First-principles data

Within r2SCAN+U, SrMnAsO6 [P312] is found to have a V_zz at the O nucleus of 7.29 ×10²¹ V/m², an electric field gradient asymmetry η at the oxygen nucleus of 0.80, an absolute value of the nuclear quadrupole coupling constant of oxygen of 4.51 MHz and a highest ν_NQR(O) of 1.23 MHz.
Within r2SCAN+U, bonattite (CuSO4·3H2O) is found to have a paramagnetic Curie temperature θ_p of -0.39 K.
orthorhombic GaPSc2 [Cmcm] was studied in r2SCAN+rVV10, where its formation energy equals -1.19 eV/atom.
rhombohedral AlO6ScZn3 [R3m] was studied in DFT-LDA, where its harmonic average of the effective mass of holes over crystal directions equals 1.080 mₑ.
Pm on Ga's site in wurtzite GaSb [P63mc] (in the growth that favours it most) was studied in r2SCAN+rVV10 with HSE06 band edges, where its E_f(q = 0, E_F = E_VBM) equals 2.21 eV and its E_f(q = -1, E_F = E_VBM) equals 3.44 eV.
In experiments on undoped ScV0.5P0.5O4 (alloy, I41/amd), the band gap is 3.46 eV (295 K, diffuse reflectance). A random substitutional alloy of ScV0.5P0.5O4 [I4_1/amd] was studied in HSE, where its calculated SOC-corrected band gap equals 4.54 eV and its calculated band-gap bowing equals 4.15 eV.
A 2D sheet of monoclinic BaBi2O4 [C2/m] (2 layers thick) was studied in r2SCAN+D3(BJ), where its cleavage energy equals 0.39 J m-2.
An aluminum vacancy defect in YAM (Al2O9Y4) (4e position (0.09, 0.68, 0.38), grown under conditions most conducive to this defect) was studied in r2SCAN with HSE06 band edges, where its E_form (E_F at midgap) equals 2.88 eV.
monoclinic O8Ta2Zn3 [C2/c] was studied in r²SCAN, where its conduction-band effective mass equals 0.85 mₑ.
tetragonal HgMg2Se5Zn2 [I-4m2] was studied in r2SCAN+rVV10 and r2SCAN (remark: signs depend on the cell's orientation), where its piezoelectric strain coefficient d15 equals -11.8 pC/N and its piezoelectric strain coefficient d31 equals -2.8 pC/N.
monoclinic Al7Mo2Zn2 [C2/m] was studied in r²SCAN, where its formation energy equals -0.19 eV/atom.
M'-GdO4Ta was studied in HSE, where its calculated electronic band gap equals 5.67 eV.
Within EV93, RbLi2BiCl6 [R-3] is found to have a conduction-band effective mass of 1.25 mₑ.
Within r²SCAN, tetragonal Au8Ta [I4/mmm] is found to have a plasma energy of 5.25 eV, an RMS Fermi velocity of 7.01 ×10⁵ m/s, a ρ_0 × λ of 13.4 ×10⁻¹⁶ Ω m², a lowest Drude plasma frequency of 4.71 eV, a max. plasma freq. of 6.20 eV and a resistivity–mean free path product along the best axis of 9.26 ×10⁻¹⁶ Ω m².
Within r2SCAN+rVV10, rhombohedral COS [R3m] is found to have a volume of 19.8 Å³ per atom.
Within r²SCAN, a palladium substitutional on aluminum in cubic AlPt3 (on 1 of 8 sublattice sites) is found to have a cell length a of 3.896 Å, an average distance from the dopant site to its 12 nearest neighbors of 2.789 Å and a relative change in volume per atom of 0.498 %.